Simulation summary

Formula; Space group; Case; measured; Method; Remark; Result
monoclinic KYSiS4; P21; -; -; an estimate of Ce³⁺'s light (PBEsol ΔSCF and a learned potential's force constants, scaled to measurement); -; predicted energy of the 5d–4f luminescence of Ce³⁺ 2.61 eV
C8H32B6CrO2; P21/c; at 1.5 GPa; -; r²SCAN+rVV10; "not the ground state; doubtful: the cells may be in different spin or electronic states, so their differences needn't come from the stated change"; effective mass of electrons 6.23 mₑ
orthorhombic NiPtCu; Imm2; -; -; r2SCAN; -; "interband contribution to ε_2 at 3 eV 12; interband contribution to ε_2 at 5 eV 5.1"
monoclinic Y2HfNbN4; P2/m; -; -; r2SCAN; -; "luminous transmittance T_lum for a 10 nm thin film 61 %; hyperbolic spectral bandwidth Δ(ħω) 0.00 eV; mean imaginary part of the interband dielectric function from 800 to 2500 nm 24"
Cu6GeNbS8; P63mc; at 300 K; -; r2SCAN; "metallic, and in good metals electrons carry most of the heat; the lattice part leaves out scattering by electrons, so may be too high"; "lattice thermal conductivity (k_L) 4.8 W m-1 K-1; isotopically pure lattice thermal conductivity 4.8 W m-1 K-1; κ_ph with boundary scattering for 100 nm grains 2.1 W m-1 K-1; lattice heat diffusivity 2.4 mm²/s; isochoric volumetric heat capacity 1.98 MJ/(m³ K); heat-capacity-weighted anharmonic phonon linewidth as a percentage of frequency 2.9"
rhombohedral BaMg(SO4)2; R-3; CB electrons; -; HSE06 with spin–orbit coupling; -; "S at carrier concentration 1e+18 cm⁻³ and T = 900 K -561 μV/K; S at carrier concentration 1e+19 cm⁻³ and T = 900 K -365 μV/K; S at carrier concentration 1e+20 cm⁻³ and T = 900 K -188 μV/K; S at carrier concentration 1e+21 cm⁻³ and T = 900 K -97 μV/K"
triclinic CuZn4(TeO3)4Cl2; P-1; -; -; r2SCAN; -; formation energy per atom -1.28 eV/atom
La4Bi2PSe; P2/m; -; -; r²SCAN+rVV10; -; "abs. cross section per particle volume (small sphere in water, 400–700 nm) 11 μm²/μm³; abs. cross section per particle volume (small sphere in water, 700–1350 nm) 4.7 μm²/μm³"
Fe3Co5; P4mm; Mo substituting for Fe (site 1 of 3), 1 in 12; -; r2SCAN; -; "N(E) within ~0.4 eV of E_F 0.701 states/eV per atom; spin polarisation near the Fermi level -53.01 %; total spin magnetic moment of the cell 69.49 μB; largest local magnetic moment (spin contribution) 3.088 μB"
tetragonal CaFe2As2; I4/mmm; -; -; r2SCAN; -; incompressibility 62 GPa
YCuAg; C2/m; -; -; r2SCAN; -; "unscreened plasma frequency 4.25 eV; v_F,rms 5.50 ×10⁵ m/s; ρλ 15.7 ×10⁻¹⁶ Ω m²; smallest principal plasma frequency 3.34 eV; maximum plasma frequency 4.85 eV; figure of merit ρλ along the optimal transport axis 11.8 ×10⁻¹⁶ Ω m²"
hexagonal PrCuIn; P-62m; -; -; r2SCAN; -; "λ_e-ph 0.43; relative contribution of the three lowest phonon branches to λ 28 %; superconducting critical temperature T_c in the absence of 4f moments 0.30 K; SC transition temperature including gap anisotropy in the absence of 4f moments 0.39 K; McMillan T_c neglecting 4f magnetic moments 0.35 K; Allen-Dynes superconducting critical temperature in the absence of 4f moments 0.35 K"
rhombohedral GaGeSe; R-3m; -; -; HSE06; -; "theoretical lowest direct bandgap 1.03 eV; theoretical fundamental gap including spin–orbit effects 0.98 eV"
orthorhombic Na3AlBi2; Ibam; -; -; r²SCAN+rVV10; -; theoretical lowest direct bandgap including spin-orbit interaction 0.24 eV
tetragonal Al2SiTe; I-42d; temperature: 300; -; Boltzmann equation in r²SCAN+rVV10; -; "average lattice thermal conductivity at 300 K (r2SCAN+rVV10) 16.1 W m-1 K-1; smallest principal value of the lattice thermal conductivity tensor at 300 K from the Boltzmann transport equation with r²SCAN 14.94 W m-1 K-1; κ_ph anisotropy ratio (max/min, 300 K, r2SCAN-BTE) 1.11; mean fractional phonon linewidth at T = 300 K from r²SCAN Boltzmann transport calculations 0.68 %; off-diagonal share of the lattice thermal conductivity at 300 K from r2SCAN Boltzmann transport 0.68 %"
In6PSb5; C222; at 2 GPa; -; PBEsol; -; volume 31.6 Å³ per atom
monoclinic Sm2Mn3Sb4S12; C2/m; -; optical gap 1.5 eV; r²SCAN+rVV10; 4f levels left out; theoretical lowest direct bandgap 1.32 eV
Y3Pt2Au; P4/mmm; -; -; r2SCAN; -; "hyperbolic spectral bandwidth Δ(ħω) 0.00 eV; mean imaginary part of the interband dielectric function from 800 to 2500 nm 17"
GaAl3N4; C2/m; at 8 GPa; -; PBEsol; without LO-TO splitting; ω_max(Γ) 745 1/cm
CoPdCu; P4/nmm; -; -; r2SCAN; -; "interband contribution to ε_2 at 3 eV 11; interband contribution to ε_2 at 5 eV 4.8"
monoclinic Cu5Au5In2; C2/m; -; -; r2SCAN; -; "electron occupation of the 5p subshell per indium atom 2.5; DOS-weighted average of E − E_F over occupied In 5p states -4.18 eV"
C2/c clinoferrosilite (FeSiO3); -; -; bulk modulus 113 GPa (clinoferrosilite, C2/c, single crystal, isothermal, third-order Birch-Murnaghan fit, high-pressure phase extrapolated to zero pressure, high-pressure single-crystal XRD); r²SCAN+U; -; incompressibility 84 GPa
tetragonal YRh2B2C(110) surface; I4/mmm; -; -; r2SCAN; -; surface energy γ 1.81 J/m²
Sr2MgPd3Ge4; P-4m2; -; -; r2SCAN; -; volume 20.4 Å³ per atom
monoclinic Ca3Al2N4; C2/c; native nitrogen interstitial (N_i); -; r²SCAN with HSE06 band edges; -; "unpaired electron number in the q = +2 state 1; unpaired electron number in the q = 0 state 1; unpaired electron number in the q = -1 state 0.00"
monoclinic KNpI6; C2/m; -; -; r²SCAN+rVV10; -; magnitude of m_s(Np) with SOC 2.60 μB
hexagonal Y10RhCd3; P63/mmc; -; -; r2SCAN; -; volume 28.5 Å³ per atom
Cr2P; P-62m; -; -; r2SCAN; -; "electron occupation of the 3d subshell per chromium atom 5.1; DOS-weighted average of E − E_F over occupied Cr 3d states -2.21 eV; electron occupation of the 3p subshell per phosphorus atom 3.9; DOS-weighted average of E − E_F over occupied P 3p states -4.81 eV"
triclinic Rh3IrCu; P-1; -; -; r2SCAN; -; ρλ along the worst axis 11.3 ×10⁻¹⁶ Ω m²
rhombohedral CeIClF; R3m; -; -; r²SCAN+rVV10; -; formation energy per atom -2.95 eV/atom
orthorhombic KVO(PO4); P212121; -; -; r²SCAN+U; -; "b-axis hole effective mass 17 mₑ; hole effective mass along the c axis 44 mₑ"
tetragonal Sr2CuSi2O7; P-421m; nitrogen dopant on an oxygen site (NO) (site 1 of 3), x_N = 7.14%; -; r2SCAN; doubtful; theoretical largest E_g near the Fermi energy 2.370 eV